DFT results

According to r2SCAN+rVV10, against HSE06's band edges, the Hᵢ defect in C₂O₆Ti [Pa-3] has a defect's donor level, below the conduction-band bottom of 0.73 eV, a defect's deepest level, from the nearer band edge of 0.73 eV and a formation energy of interstitial H⁺ at the valence-band top of -2.37 eV. At the PET-OMat-S (machine-learned potential) level, CaCu₂P [I-4m2] (remark: without LO-TO splitting) shows a top optical phonon of 347 cm⁻¹. As measured, CdTe (F-43m) has a band gap of 1.49 eV (zincblende, 298 K, direct). At the OFR2 level, CdTe shows a calculated band gap of 0.95 eV. According to DFT-HSE06, Bi₂O₁₀Se₃ [C2/c] has an electronic permittivity of 3.82, a refractive index of 1.96, a birefringence of 0.172, a reflectance below the gap of 0.104 and an electronic polarisability of 26.1 Å³ per formula unit. According to r2SCAN+rVV10, BaSbSc [I4/mmm] has a mean interband ε2 from 800 to 2500 nm of 12. According to DFT-PBEsol, Hg₂PdZr [P4/mmm] has a volume of 19.3 Å³ per atom. According to PET-OMat-S (machine-learned potential), MnCo5Ga6 [Immm] has a bulk modulus of 132 GPa. According to r2SCAN+rVV10, the tetragonal InGaAs₂(001) [zincblende (100)]/orthorhombic CaNb₂O₄(100) interface has a shortest distance across of 2.67 Å. According to DFT-r2SCAN, scheelite-type CaO₄Se has a volume of 12.4 Å³ per atom. According to r2SCAN+rVV10, C10H11N3O4 [P-1] has a hole mass (at 3° from the normal to the ac plane) of 6.1 m_e and a hole mass (along a) of 14 m_e. At the DFT-r2SCAN level, a randomly substituted solid solution of LaPdₓNi₁₋ₓGe₂ (x = 0.75) [Cmcm] shows a volume of 20.7 Å³ per atom. According to r2SCAN+U, NiPtGeO6 [P-31c] (remark: without LO-TO splitting) has a top optical phonon of 668 cm⁻¹. At the r2SCAN+rVV10 with HSE06 band edges level, trigonal HfSe₂(0001)/cubic BAs(110) shows a valence offset (film less substrate) of -0.573 eV and a conduction offset (film less substrate) of -1.33 eV. At the revTPSS level, beta-CCuNS [R3m] shows a mean electron mass of 0.51 electron masses. Measurements on SmN (Fm-3m) find an optical gap of 1.3 eV (give or take 0.1, at an unstated temperature, by optical reflection and transmission, on a polycrystalline film). At the DFT-HSE06 level, SmN [Fm-3m] (remark: 4f levels left out) shows a calculated band gap of 0.66 eV. According to DFT-r2SCAN, BiCa₂O₆Rb₃ [C2/m] has a mean Bader charge (Rb) of 0.82 e, a mean Bader charge (Ca) of 1.57 e, a mean Bader charge (Bi) of 2.44 e and a mean Bader charge (O) of -1.34 e. At the DFT-r2SCAN level, La₂NiZn₇ [P-4m2] shows an electrons per atom (filled shells, La 5d) of 2.8, a band centre from the Fermi level (filled shells, La 5d) of -2.00 eV, an electrons per atom (filled shells, La 4f) of 0.2, a band centre from the Fermi level (filled shells, La 4f) of -1.41 eV, an electrons per atom (filled shells, Ni 3d) of 9.0 and a band centre from the Fermi level (filled shells, Ni 3d) of -1.52 eV. According to DFT-r2SCAN, Ge₂Ni₄SiSnTi₃ [Imm2] has an energy of formation of -0.56 eV per atom. At the r2SCAN+rVV10 level, the Mössbauer hyperfine parameters of 99Ru in Cl₆NaRuTl [C2] shows an isomer shift against Ru metal (Ru) of -0.40 mm/s, a quadrupole coupling (Ru) of 1.51 mm/s, a field gradient Vzz (Ru) of 19.5 ×10²¹ V/m² and a field gradient's asymmetry (Ru) of 0.36. According to DFT-r2SCAN, rhombohedral F₃Ga (temp. 300 K) has a frequency below which heat is carried in 100 nm grains (50%) of 97 cm-1 and a frequency below which heat is carried in 100 nm grains (90%) of 284 cm-1. According to r2SCAN with HSE06 band edges, Nb on Zr's site in Hf3ZrO8 [I-42m] has a transition level above valence band (0/-1) of 4.42 eV. According to DFT-r2SCAN, Nb2CoSi2 [Immm] has a states at the Fermi level per eV per atom of its element (Nb 4d) of 0.66, a states at the Fermi level per eV per atom of its element (Co 3d) of 1.15 and a states at the Fermi level per eV per atom of its element (Si 3p) of 0.12. At the r2SCAN with HSE06 band edges level, the V_N defect in BaHfN₂ [P4/nmm] (Wyckoff position 2c at (0.25, 0.25, 0.68), growth conditions giving the defect its lowest formation energy) (remark: further charges may be stable) shows a formation energy with Fermi level at valence band top (charge +3) of -1.66 eV, a formation energy with Fermi level at valence band top (charge +2) of -2.02 eV, a formation energy with Fermi level at valence band top (charge +1) of -0.97 eV and a formation energy with Fermi level at valence band top (charge 0) of 1.31 eV. According to DFT-r2SCAN, Cu₂O₄Zn [I4₁/amd] (temp. 600 K) has a frequency below which heat is carried in 100 nm grains (50%) of 105 cm-1 and a frequency below which heat is carried in 100 nm grains (90%) of 254 cm-1. According to DFT-r2SCAN, GaN₂PTi₄ [P-6m2] has a field gradient Vzz (N) of 0.05 ×10²¹ V/m², a field gradient's asymmetry (N) of 0.00, a quadrupole coupling size (N) of 0.026 MHz and a highest NQR line (N) of 0.019 MHz. According to r2SCAN with HSE06 band edges, the C_As defect in skutterudite As₃Ir (optimal growth conditions for forming the defect) has a formation energy with Fermi level in mid gap of 3.19 eV. According to DFT-r2SCAN, Al₉Ti₂Y₃ [Immm] has a largest spin moment within a sphere of 0.73 μB. At the r2SCAN+rVV10 with HSE06 band edges level, the V_Te defect in Bi₆GeTe₁₀ [R-3m] (direct coordinates 0 0 0.18, Wyckoff symbol 6c) (remark: further charges may be stable) shows a transition level above valence band (+2/0) of 0.30 eV, a transition level below conduction band (+2/0) of 0.62 eV, a transition level above valence band (0/-2) of 0.74 eV and a transition level below conduction band (0/-2) of 0.18 eV. According to DFT-r2SCAN, Y(CH3ON)2(HCO2)3 [C2] has a highest phonon frequency of 3561 cm-1, a highest longitudinal phonon frequency at gamma of 3561 cm-1, a mean phonon frequency of 991 cm-1, a Debye temperature of the mean phonon frequency of 1901 K, a widest phonon gap of 1214 cm-1 and a zero point energy of 184.3 meV/atom. When AuSn (P63/mmc) is measured, the band gap is 0 eV (B8_1, a metal, no gap). According to DFT-r2SCAN, NiAs-type AuSn has a calculated band gap of 0.00 eV. At the DFT-r2SCAN level, Al₃Ti₈ [C2/m] shows a volume of 16.7 Å³ per atom. At the r2SCAN with HSE06 band edges level, La on Sr's site in Sr3SbBO3 [P63/mmc] (site 2b at 0 0 0.25, in the growth that favours it most) (remark: further charges may be stable) shows a formation energy with Fermi level at valence band top (charge +1) of -1.19 eV and a formation energy with Fermi level at valence band top (charge -1) of 4.42 eV.